First-principles data

| Crystal | Symmetry | System | Functional | Remark | Result | measured |
|---|---|---|---|---|---|---|
| Ni3Y7 | P6_3mc | - | r²SCAN | - | elastic constant (C11) 84.2 GPa; elastic constant (C12) 46.9 GPa; elastic constant (C13) 39.0 GPa; elastic constant (C33) 77.5 GPa; elastic constant (C44) 12.9 GPa | - |
| MgLi2Si | P-43m | aluminum-on-magnesium substitution, on the 3c site with fractional coordinates (0, 0.5, 0.5) | r2SCAN with HSE06 band edges | - | transition level above valence band (+1/0) 0.48 eV; transition level below conduction band (+1/0) 0.02 eV | - |
| TiPbI6 | P-1 | hydrogen interstitial defect | the study of a defect (r2SCAN+rVV10, against HSE06's band edges) | - | formation energy of interstitial H⁺ at the valence-band top 0.24 eV; defect's formation energy in mid-gap, under the growth that favours it 1.09 eV | - |
| Sb2AsSe | Cm | - | r2SCAN+rVV10 | - | interband ε2 (3 eV) 19; interband ε2 (5 eV) 5.9 | - |
| monoclinic V2Se9(110) with an orthorhombic PdSe2(001) overlayer | - | - | r2SCAN+rVV10 with HSE06 band edges | - | valence offset (film less substrate) 0.35 eV | - |
| BiCu3O2(SeO3)2Cl | Pmmn | - | revPBE+D3 | of the electrons alone, at long wavelengths | refractive index 2.56; birefringence 0.408 | - |
| NaTlBr4 | Cmcm | - | r2SCAN+rVV10 | - | energy above hull 25 meV/atom; cohesive energy 2.53 eV/atom; density 4.64 g/cm³; formation energy with spin-orbit coupling -0.952 eV/atom | - |
| MgNb3O8 | Cm | - | r²SCAN | - | highest mode slope 6.7 cm-1/GPa; highest mode Gruneisen parameter 0.96; least Gruneisen parameter of modes from 50 cm-1 -2.16; bulk modulus 131 GPa | - |
| RuSi2 | P4/mmm | - | LDA | - | lowest optical phonon at the zone centre (negative if imaginary) 215.1 cm⁻¹ | - |
| AgSbSiO5 | Pnna | - | r²SCAN | - | mean electron effective mass 0.39 electron masses | - |
| kieserite-type FeSO4·H2O | - | - | r2SCAN+D3 | D3 may have made this false | bulk modulus 55 GPa | bulk modulus 45 GPa (high-pressure diffraction) |
| Y2Rh2Ge | C2/c | - | r²SCAN | - | formation energy -0.94 eV per atom | - |
| AlZr3Se | Cmcm | - | PBEsol | - | bulk modulus 113 GPa | - |
| CaBiO3 | P21/c | holes | r2SCAN + SOC | The undoped crystal's own electrons and holes change the coefficient by 10 μV/K or more up to 10¹⁹ per cm³ at 900 K, and the second set's often at heavier doping and lower temperature too. Those values hang on the gap, and on giving electrons and holes the same relaxation time. r2SCAN usually makes a gap too narrow. HSE06 gives these bands a gap of 1.44 eV | Seebeck coefficient at 600 K (doping 1e+18 per cm³) 697 μV/K; Seebeck coefficient at 600 K (doping 1e+19 per cm³) 500 μV/K; Seebeck coefficient at 600 K (doping 1e+20 per cm³) 302 μV/K; Seebeck coefficient at 600 K (doping 1e+21 per cm³) 112 μV/K | - |
| MnPd7 | Fm-3m | (331) surface | r²SCAN | - | surface energy 1.75 J/m² | - |
| ordered Hf0.5Ti0.5O2 | I-4m2 | - | HSE06 | - | computed least direct gap 4.06 eV; computed band gap with spin-orbit coupling 3.77 eV; computed least direct gap with spin-orbit coupling 4.04 eV | Hf0.5Ti0.5O2 (orthorhombic, Pbcn): optical gap 3.42 eV (film, as deposited, indirect allowed transition, XPS Hf:Ti 0.48:0.52, optical absorption) |
| Ir2AuGa2 | P4/mbm | - | r²SCAN | - | states at Fermi level with spin-orbit coupling 0.40 per eV per atom | - |
| Nb3Te4 | P6_3/m | isolated Mn impurity | r2SCAN+rVV10 | it replaces Nb; with a chemical potential of -0.65 eV for the replaced atom | heat of solution from its element 0.17 eV | - |
| ScNiZnO4 | C2/c | calculated at 600 K | r2SCAN+U | - | cubic forces at classical thermal displacements percent of harmonic 24; four phonon percent of heat carrying phonons scattering 9; tunnelling percent of conductivity 9 | - |
| Cu2Sr3O5 | Immm | - | PBEsol+U | - | strongest infrared line 525 cm-1; strongest infrared line's intensity 1328 km/mol; total infrared intensity 5794 km/mol; highest polar longitudinal frequency 569 cm-1 | - |
| CaNa2P4O12 | P4/nbm | n-type conduction | HSE06 + SOC | - | Seebeck coefficient at 300 K (doping 1e+18 per cm³) -406 μV/K; Seebeck coefficient at 300 K (doping 1e+19 per cm³) -215 μV/K; Seebeck coefficient at 300 K (doping 1e+20 per cm³) -69 μV/K | - |
| PtV6Si | Pm-3 | - | r²SCAN | - | electrons per atom (filled shells, V 3d) 4.0; band centre from the Fermi level (filled shells, V 3d) -1.78 eV; electrons per atom (filled shells, Pt 5d) 8.7; band centre from the Fermi level (filled shells, Pt 5d) -5.02 eV; electrons per atom (filled shells, Si 3p) 3.2; band centre from the Fermi level (filled shells, Si 3p) -3.85 eV | - |
| TaB2 | I41/amd | (100) surface, 6.4 Å film | HSE06 | doubtful: it includes the strain energy of another functional's geometry | surface energy 2.61 J/m² | - |
| KMnCrSe3 | P21/m | - | r²SCAN | - | energy above hull 21 meV/atom; cohesive energy 3.60 eV/atom; density 4.30 g/cm³ | - |
| Ti3S | Cmcm | - | r²SCAN | - | bulk modulus 149 GPa | - |
| Y8C3OS4 | R-3m | - | r²SCAN | - | mean Bader basin volume (Y) 14.4 Å³; mean Bader basin volume (C) 20.5 Å³; mean Bader basin volume (O) 16.0 Å³; mean Bader basin volume (S) 26.0 Å³ | - |
| AlNi9Cr2 | P4/mmm | - | r²SCAN | - | elastic constant (C11) 272 GPa; elastic constant (C12) 158 GPa; elastic constant (C13) 153 GPa; elastic constant (C33) 270 GPa; elastic constant (C44) 146 GPa; elastic constant (C66) 149 GPa | - |
| CrSr2BaF8 | P-1 | - | r2SCAN+U | - | field gradient Vzz (Ba) 6.90 ×10²¹ V/m²; field gradient's asymmetry (Ba) 0.58; quadrupole coupling size (Ba) 39.4 MHz; highest NQR line (Ba) 20.7 MHz; field gradient Vzz (Sr) -3.24 ×10²¹ V/m²; field gradient's asymmetry (Sr) 0.49 | - |
| NbCs2I6 | Fm-3m | (110) plane strained biaxially by +2.4% | SCAN+rVV10 | doubtful: a missing or small moment may come from starting with too little spin, or none | density of states within about 0.2 eV of the Fermi level 1.201 states/eV per atom | - |
| ZnSe | P6_3mc | initial symmetry P63mc, configuration 1 | PBEsol | - | computed band gap 1.25 eV | ZnSe (phase not stated): band gap 2.83 eV (10 K) |
| NiAs-type NbS | - | (10-10) plane strained biaxially by +3% | HISS | - | density of states within about 0.2 eV of the Fermi level 0.530 states/eV per atom; mean Fermi velocity 6.959 10⁵ m/s; energy relative to the unstrained cell 30.50 meV/atom; mean in-plane stress, positive in tension 10.35 GPa | - |
| Ba2Al2Sb3 | C2/m | - | r2SCAN+rVV10 | - | states at the Fermi level 0.22 per eV per atom | - |